First-principles data

formula, space group, case, theory, computed band gap [eV], measured
Ba4As2P, I-42d, -, DFT-HSE06, 0.00, -
trigonal Mg3Nb6O11, P-3m1, -, evGW@r2SCAN, 1.41, -
orthorhombic ScPtSi, Pnma, -, DFT-r2SCAN, 0.00, -
triclinic C10H8N2O, P-1, -, DFT-HSE06, 3.19, -
orthorhombic Ag2SnS2Te, Cmc21, -, GW (G0W0 from r2SCAN), 0.87, -
monoclinic ScNbS4, C2/m, -, LC-ωPBE, 5.92, -
trigonal GaAl2P2As, P3m1, -, DFT-HSE06, 2.11, -
trigonal Ca2IrC2, P-3m1, -, DFT-r2SCAN, 0.00, -
orthorhombic Na5PS4Cl2, Amm2, -, DFT-HSE06, 3.92, -
monoclinic GaAlS3, Cc, "+1.5% [001] uniaxial strain, lateral dimensions fixed", SOGGA11-X, 5.21, -
hexagonal Sr2NiCuSb2, P-6m2, "+2.4% biaxial strain parallel to (0001), zero out-of-plane strain", HISS+SOC, 0.00, -
monoclinic rubidium ditungstate, P21/c, -, DFT-r2SCAN, 2.97, -
orthorhombic ScRuGa, Imma, -, DFT-r2SCAN, 0.00, -
Gd2ICl5, Pm, -, DFT-HSE06, 3.75, -
tetragonal Mg2Mn2SeTe3, P-4m2, with the lattice vectors of Mg2Zn2SeTe3, r2SCANh, 1.94, -
rhombohedral Ba4Nb2WO12, R3m, -, DD-RSH-CAM with spin-orbit coupling, 5.16, -
monoclinic K2ThCu2S4, C2/m, -, HISS, 2.39, band gap 2.17 eV (optical measurement)
tetragonal Y2Ni4AlSi3, P-4m2, +1.6% (001) biaxial strain, BEEF-vdW, 0.00, -
Rb2Te3, Immm, -, DFT-HSE06, 1.25, -
cubic Fr2CsSb, Fm-3m, -, DFT-HSE06, 0.91, -
tetragonal Co4Si, I4/m, "-1.5% [001] uniaxial strain, lateral dimensions fixed", DFT-HSE06, 0.00, -
hexagonal cesium vanadium trichloride, P63/mmc, -, PBEsol+DMFT, 2.28, -
monoclinic Li3Cu2Al5S10, P21, -, DD-RSH-CAM with spin-orbit coupling, 5.09, -
orthorhombic Ag2HgGeSe2S2, Fmm2, -, DFT-HSE06, 0.82, -